Simulation summary

| compound | space group | system | functional | remark | result | lab value |
|---|---|---|---|---|---|---|
| tetragonal Nb3B2(110)/L12 NbRh3(110) | - | - | r2SCAN+rVV10 | - | work of interfacial separation 5.11 J/m2; shortest film–substrate distance 2.15 Å | - |
| orthorhombic TaPd2 | Immm | - | TM | - | density of states N(E) averaged over approximately EF ± 0.4 eV 0.592 states/eV per atom | - |
| cubic Tl3VSe4 | I-43m | +4.5% biaxial strain in the (111) plane | DFT-PBEsol | without LO-TO splitting | highest optical phonon frequency at Γ 371 1/cm | unstrained Tl3VSe4 (I-43m): highest zone-centre phonon = 365.9 cm⁻¹ (300 K, Raman) |
| rock-salt PbS | - | - | r2SCAN+D4 | - | formation energy -0.68 eV/atom | formation enthalpy = -24 kcal/mol (galena, 298 K) |
| tetragonal FrLaNb2O7 | P4/mmm | - | DFT-r2SCAN | - | minimum Nb–O interatomic distance 1.77 Å; minimum La–O interatomic distance 2.69 Å; minimum Fr–O interatomic distance 3.25 Å | - |
| tetragonal ordered Sc0.75In0.25N | I4/mmm | at 4.5 GPa | DFT-r2SCAN | without LO-TO splitting | highest optical phonon frequency at Γ 545 1/cm | - |
| hexagonal PdSn | P63/mmc | - | DFT-r2SCAN | - | plasma frequency 7.37 eV; square root of the mean-square Fermi velocity 9.73 ×10⁵ m/s; ρ·λ 9.45 ×10⁻¹⁶ Ω m²; minimum plasma energy ħω_p 6.02 eV; ωp,max 7.95 eV; ρ0λ along the best axis 8.17 ×10⁻¹⁶ Ω m² | - |
| LaF3 | P63/m | - | CAM-B3LYP | - | calculated largest gap near EF 13.03 eV; calculated energy of the lowest unoccupied state relative to the highest occupied state 13.03 eV | LaF3 (P-3c1): band gap = 10.0 eV (approximate) |
| α-PbO2-type GeO2 | - | +3.6% shear strain between [001] and [010] | PET-OMAD-S (machine-learned potential) | - | lowest zone-center optical phonon frequency (negative if imaginary) 179.9 1/cm | - |
| RbO3Cl | P21/m | - | DFT-HSE06 | - | crystallographic density Dx 2.776 g/cc; mean nearest-neighbour distance 1.775 Å; cell parameter a 4.915 Å; length of lattice vector b 5.830 Å; lattice parameter c 7.479 Å; ∠(a, c) of the conventional cell 109.5 degrees | RbO3Cl (R3m): density = 3.19 g/cm³ (298 K) |
| orthorhombic Ba(SCN)Cl·H2O | Pnma | - | r2SCAN+rVV10 | - | bulk modulus 28 GPa | - |
| orthorhombic BaCa2MgTe4 | Cmcm | - | r2SCAN+rVV10 | - | minimum Mg–Te interatomic distance 2.72 Å; minimum Ca–Te interatomic distance 3.12 Å; minimum Ba–Te interatomic distance 3.49 Å | - |